Calculated properties

r2SCAN+rVV10 gives C14H18N2O4 [P-1] a heat of formation of -0.29 eV atom⁻¹. r²SCAN predicts that V3CrGaSe8 [R3m] (temperature: 300 K) has a 3rd-order/2nd-order force ratio in percent for thermal displacements with classical statistics of 18, a four-phonon percentage of the total scattering rate of heat-carrying phonons of 2 and a percentage of lattice thermal conductivity from wave-like tunnelling of 2. r²SCAN gives Cd2PuLaSb2O2 [P4mm] a lanthanum 5d occupation number per atom of 1.4, a VBM-referenced center of mass of the occupied La 5d partial DOS of -4.39 eV, a lanthanum 4f occupation number per atom of 0.2, a VBM-referenced center of mass of the occupied La 4f partial DOS of -3.34 eV, a plutonium 6d occupation number per atom of 1.5 and a VBM-referenced center of mass of the occupied Pu 6d partial DOS of -4.69 eV. PBE0 predicts that a vacancy of O next to a vacancy of Si in HfSiO4 [I41/amd] (remark: v_O–v_Si(+2) can rearrange into a lower defect; the host may rearrange around v_O–v_Si(+2); v_O–v_Si can rearrange into a lower defect; v_Si(0) can rearrange into a lower defect; v_Si can rearrange into a lower defect) has a binding energy Eb (positive if bound) for v_O⁺² + v_Si⁰ ⇌ (v_O–v_Si)⁺² of 3.53 eV. r²SCAN predicts that CoLaBN [P4/nmm] has a DOS at the Fermi level of 0.19 per eV per atom. PET-OMat-S (machine-learned potential) gives ordered Ge0.2Si0.8C [Cm] a mean atomic volume of 10.8 Å³ per atom. r²SCAN predicts that GaNi2Ta [P4/mmm] has an intrinsic resistivity at 300 K of 13.7 μΩ cm. r2SCAN+rVV10 shifted to the HSE06 gap gives Zn2TeO3Cl2 [Pccn] a RI (long-wavelength limit) of 1.85, an ε_inf of 3.40, a real refractive index (589 nm) of 1.88, a Δn(λ → ∞) of 0.023, an optical anisotropy Δn (589 nm) of 0.026 and an Abbe number of 31. r²SCAN gives GaCoSc2C [P4/mmm] a maximum spin moment within an atomic sphere of 1.57 μ_B. r2SCAN with HSE06 band edges gives NbGe2 on H-terminated diamond(001) (remark: this method failed its lab check) an n-type Schottky barrier of 5.00 eV and a p-type Schottky barrier of 0.29 eV. HSE06+D3 gives AgErTe2 [P-421m] a ρ of 8.10 g/cm^3 and a ΔE vs. competing phases of -26 meV atom⁻¹. As measured, it has a density of 7.6 g/cm³ (tetragonal, AgGdTe2 type, single crystal, X-ray). r2SCAN+rVV10 gives monoclinic Pt6Si5 (001) on cubic LaMg (110) a W_sep of 3.15 J m-2, a minimum distance across the interface d_min of 2.68 Å and a contact potential difference Φ(Pt6Si5) − Φ(LaMg) of 1.75 eV. r2SCAN with HSE06 band edges predicts that v_Na in NaI3O8 [P-4] (Wyckoff 1c, x = 0.5, y = 0.5, z = 0) has a number of unpaired electrons in the +3 charge state of 2 and a number of unpaired electrons in the -1 charge state of 0.00. r2SCAN+rVV10 gives nickel tungstate [P2/c] a computed band gap Eg of 2.16 eV. In experiments on it, the band gap is 2.97 eV (wolframite). r²SCAN gives ordered Mg0.5Cd0.25Zn0.25Se [I-42m] a largest principal value of the r2SCAN BTE lattice thermal conductivity tensor at room temperature of 8.12 W/(m·K) and an increase in κL from natural abundance to isotopically pure at room temperature in r2SCAN of 3.91 %. PBEsol predicts that ordered Cd0.25Zn0.75S [Amm2] (biaxially strained by +1.6% in the (001) plane, cell otherwise fixed) has a computed lowest direct bandgap of 1.519 eV. Experiment gives Cd0.25Zn0.75S (alloy, P63mc) a band gap of 3.2 eV (film, optical absorption). PBEsol gives CuScSr2O6 [Fm-3m] a heat of formation of -2.17 eV atom⁻¹. r2SCAN+rVV10 predicts that a-Al30.8B9.2O60 (remark: a learned potential made the glass) has a mass density of 2.936 g/cm^3, a Young's modulus E of 139.170 GPa, a mean cation coordination number of 4.346, a bond length (mean) of 1.748 Å and an E_form of -3.046 eV atom⁻¹. r²SCAN gives GaCa6N5 [P63/mcm] a stiffness matrix element C11 of 155 GPa, a stiffness matrix element C12 of 56.7 GPa, a stiffness matrix element C13 of 29.6 GPa, a stiffness matrix element C33 of 166 GPa and a stiffness matrix element C44 of 16.1 GPa. HSE06+SOC predicts that Ag2TeS [Cmc21] has an intrinsic Seebeck coefficient at room temperature of -30 uV/K, an intrinsic Seebeck coefficient at 600 K of -47 uV/K and an intrinsic Seebeck coefficient at 900 K of -54 uV/K. WC gives InAuBaGe2 [I4mm] (using the BaAuAlGe2 cell parameters) a density of electronic states g(E) within roughly 0.2 eV on either side of the Fermi level of 0.342 states/eV per atom. r²SCAN predicts that CdLi2SiSe2STe [Cm] (biaxial ε∥ = +0.8%, (001) plane) has a frequency of the lowest Γ-point optical mode (negative values denote imaginary frequencies) of 55.10 cm-1, a mean high-frequency relative permittivity of 5.434 and a polarization-averaged long-wavelength refractive index of 2.331. r²SCAN predicts that RhPdZnGa [F-43m] has a mean atomic volume of 13.7 Å³ per atom. r²SCAN predicts that AuLaSrSi3 [Fmmm] has an average Bader volume of Sr of 18.6 Å³, an average Bader volume of La of 23.3 Å³, an average Bader volume of Au of 29.0 Å³ and an average Bader volume of Si of 22.1 Å³.